Simulation summary

Q: What does DFT (r2SCAN) give for LaAu₃In₄ (P4/mmm)?
A: The per-atom electron population of the occupied La(5d) states is 2.0, the centroid of the occupied La 5d PDOS (E_F = 0) is -2.32 eV, the per-atom electron population of the occupied La(4f) states is 0.2, the centroid of the occupied La 4f PDOS (E_F = 0) is -1.50 eV, the per-atom electron population of the occupied Au(5d) states is 9.6 and the centroid of the occupied Au 5d PDOS (E_F = 0) is -5.10 eV.

Task: estimate the DFT (r2SCAN) result for Ca₂CuZn₃ (Fmmm).
Answer: per-atom electron population of the occupied Cu(3d) states 9.9, centroid of the occupied Cu 3d PDOS (E_F = 0) -2.93 eV, per-atom electron population of the occupied Zn(3d) states 10 and centroid of the occupied Zn 3d PDOS (E_F = 0) -7.39 eV

Q: What does DFT (r2SCAN) give for the (100) surface plane of KNaLaNbO₅ (P4/nmm) (5.8 Å film)?
A: The calculated VBM–CBM gap is 3.50 eV.

Q: What does DFT (r2SCAN) give for La₂PtCu₃As₄ (P4̄m2)?
A: The per-atom electron population of the occupied La(5d) states is 2.1, the per-atom electron population of the occupied La(4f) states is 0.2, the centroid of the occupied La 4f PDOS (E_F = 0) is -1.88 eV, the per-atom electron population of the occupied Pt(5d) states is 9.0, the centroid of the occupied Pt 5d PDOS (E_F = 0) is -3.48 eV and the per-atom electron population of the occupied Cu(3d) states is 9.7.

Q: What does r²SCAN+rVV10 give for the (001) surface plane of Cu₂Se (cuprous selenide) (P1̄)?
A: The surface ionization energy is 4.53 eV.

Q: What does r²SCAN+rVV10 shifted to the HSE06 gap give for Ga₂HfBr₄Cl₂ (C2/m)?
A: The refractive index n (λ → ∞) is 2.10, the electronic dielectric constant is 4.42, the index of refraction at 589 nm is 2.19, the Δn (long-wavelength limit) is 0.087, the refractive-index anisotropy at 589 nm is 0.112 and the Abbe number (ν_d) is 16.

Task: estimate the DFT (r2SCAN) result for Na₂Ga₂SeS₂ (C2/m).
Answer: calculated VBM–CBM gap 2.21 eV

Measurements on YPtSb (F-43m) find a volume of 23.05 Å³/atom (diffraction).
Task: estimate the r²SCANh result for YPtSb (yttrium platinum antimonide) (F4̄3m).
Answer: V/N 23.6 Å^3/atom

Task: estimate the r²SCAN with HSE06's opening result for amorphous SiO₂/largely crystalline HfO₂ with a layer of B-Ba oxide containing 75% B and 25% Ba (remark: a learned potential made the glass).
Answer: calculated slab E_g 4.933 eV

Q: What does r²SCAN+U give for LuMoO₄ (C2/c)?
A: The hole effective mass m_h* at 16° from [001] is 3.2 m_0, the hole effective mass at 16° from the a* axis is 22 m_0 and the hole eff. mass (b direction) is 38 m_0.

Q: What does r²SCAN+U give for BiNiO₃ (bismuth nickelate) (R3̄)?
A: The magnetic moment per atom is 0.22 μB per atom.

Q: What does DFT (r2SCAN) give for V₂MoSi (P4₂/mmc)?
A: The density of electronic states g(E) within roughly 0.2 eV on either side of the Fermi level is 0.618 states/eV per atom.